First-principles data

rhombohedral SbSiTe₃ (R3̄, no. 148) by r2SCAN+rVV10, harmonic, at constant volume -> harmonic heat capacity CV at 298 K (r2SCAN) 118.0 J/(mol K)
orthorhombic NiMn₂N₃ (Immm, no. 71) by r2SCAN, harmonic, at constant volume -> harmonic heat capacity CV at 298 K (r2SCAN) 119.4 J/(mol K)
LiTi4N5 (I4/m) by r2SCAN, harmonic, at constant volume -> harmonic heat capacity CV at 298 K (r2SCAN) 178 J/(mol K)
ThOs2P2 (Pnma) by r2SCAN+rVV10, harmonic, at constant volume -> harmonic heat capacity CV at 298 K (r2SCAN) 111.0 J/(mol K)
tetragonal MgAl₂O₄ (I4̄2m, no. 121) by r2SCAN, harmonic, at constant volume -> harmonic heat capacity CV at 298 K (r2SCAN) 113.4 J/(mol K) [experiment: MgAl2O4 (spinel, Fd-3m): heat capacity = 116 J/(mol K) (288 to 320 K, mean over range)]
tetragonal Tl₂CdSiTe₄ (I4̄2m, no. 121), element: Tl by r2SCAN+rVV10, harmonic, at constant volume -> harmonic heat capacity CV at 298 K (r2SCAN) 192.0 J/(mol K)
hexagonal GaTi₄N₃ (P6₃/mmc, no. 194) by r2SCAN, harmonic, at constant volume -> harmonic heat capacity CV at 298 K (r2SCAN) 151.2 J/(mol K)
tetragonal Sc₃Ni₂ (I4/mmm, no. 139) by r2SCAN, harmonic, at constant volume -> harmonic heat capacity CV at 298 K (r2SCAN) 118.5 J/(mol K)
AlB2-type ScB2 (P6/mmm) by r2SCAN, harmonic, at constant volume -> harmonic heat capacity CV at 298 K (r2SCAN) 48.0 J/(mol K)
tetragonal KNa₈In₄ (I4/mmm, no. 139) by r2SCAN, harmonic, at constant volume -> harmonic heat capacity CV at 298 K (r2SCAN) 317 J/(mol K)
cubic AcNi₂ (Fd3̄m, no. 227) by r2SCAN, harmonic, at constant volume -> harmonic heat capacity CV at 298 K (r2SCAN) 72.6 J/(mol K)
tetragonal ThSn₂N (P4/nmm, no. 129) by r2SCAN+rVV10, harmonic, at constant volume -> harmonic heat capacity CV at 298 K (r2SCAN) 90.4 J/(mol K)
CsSc7Ir6Pt2Al3Te2 (Pmmm) by r2SCAN, harmonic, at constant volume -> harmonic heat capacity CV at 298 K (r2SCAN) 487 J/(mol K)
rhombohedral Li₅Zr₃S₈ (R3̄m, no. 166) by r2SCAN, harmonic, at constant volume -> harmonic heat capacity CV at 298 K (r2SCAN) 362 J/(mol K)
Al2S3 (R-3c) by r2SCAN, harmonic, at constant volume -> harmonic heat capacity CV at 298 K (r2SCAN) 106.5 J/(mol K) [experiment: Al2S3 (P61): heat capacity = 105.1 J/(mol K) (298.15 K, evaluated compilation)]
cubic CaAl₂O₄ (Fd3̄m, no. 227) by r2SCAN, harmonic, at constant volume -> harmonic heat capacity CV at 298 K (r2SCAN) 123.9 J/(mol K) [experiment: CaAl2O4 (P21/c): heat capacity = 120.6 J/(mol K) (298 K)]